First-principles data

| compound | symmetry | system | functional | mean atomic volume [Å³ per atom] | measured |
|---|---|---|---|---|---|
| Mg2Sn2Se3Te | Cm | - | DFT-r2SCAN | 26 | - |
| TlPu(AsO4)2 | C2/m | - | DFT-r2SCAN | 18 | - |
| LaZrN2 | R-3m | +0.75% biaxial strain in the (0001) plane | rev-vdW-DF2 | 15 | - |
| CuTaF6 | C2/m | - | r2SCAN+rVV10 | 14 | - |
| Ca3PtAl3 | C2/m | - | DFT-r2SCAN | 25 | - |
| HfS3 | P21/m | +3% uniaxial strain along [010] | HSE06+D3 | 21 | - |
| Gd3YCd12 | P-6m2 | - | DFT-r2SCAN | 24 | - |
| γ-stannous fluoride | - | - | HSE06+D3 | 18 | SnF2 (P212121): volume 18.11 Å³/atom (diffraction) |
| LaRh2Ga | R-3m | - | DFT-r2SCAN | 20 | - |
| C3H9Br2IS | C2/c | at 4 GPa | PET-MAD-S 1.6 (machine-learned potential) | 12 | C3H9Br2IS (C2/c) at ambient pressure: volume 15.46 Å³/atom (293 K, diffraction) |
| SrP3 | C2/m | - | DFT-r2SCAN | 22 | - |
| PbSnTe2 | R3m | - | r2SCAN+rVV10 | 34 | - |
| CsAuZnTe2 | Cmme | - | DFT-HSE06 | 36 | - |
| Mg2SeS | P4/mmm | 1 + 1 superlattice | DFT-PBEsol | 19 | - |
| BaMgCu | P4/nmm | -2% biaxial strain in the (001) plane | DFT-r2SCAN | 30 | - |
| tetragonal barium carbide | I4/mmm | - | SCAN | 23 | - |
| TaGa | Cmcm | - | DFT-r2SCAN | 16 | - |
| Ca2MnNbO6 | P1 | - | DFT-r2SCAN | 12 | - |
| Hf2TiS6 | C2/m | - | r2SCAN+rVV10 | 21 | - |
| Cd3Hg2S5 | Imm2 | +1.5% biaxial strain in the (001) plane | DFT-PBEsol | 25 | - |
| MgGa2Se2Te2 | C2 | - | DFT-PBEsol | 28 | - |
| Pb11Mg18O40 | C2/m | - | DFT-r2SCAN | 12 | - |
| Cs4Pd2Te3Se | C2/m | Cm order with 0% unlike pairs | DFT-r2SCAN | 37 | - |
| ZrCdGa2 | P4/mmm | - | SevenNet-l3i5 (machine-learned potential) | 19 | - |
| GeSn2Se2Te | Fmm2 | - | DFT (LDA) | 26 | - |
| SrRu2Ge2B | P4/mmm | - | DFT-r2SCAN | 17 | - |
| ScHfRhPd | F-43m | - | DFT-r2SCAN | 17 | - |
| In5Ga2P3Sb4 | R3m | - | PET-MAD-S 1.6 (machine-learned potential) | 29 | - |
| Mg2GaPN4 | Pmn21 | - | DFT (LDA) | 11 | - |
| HfCoGe | Pnma | -2.4% biaxial strain in the (001) plane | MACE-MPA-0 (machine-learned potential) | 15 | - |
| CoRhCl6 | R-3 | at 12 GPa | DFT-PBEsol | 16 | - |
| Ag3BiSe4 | I-42m | +2.4% biaxial strain in the (001) plane | DFT-PBEsol | 27 | - |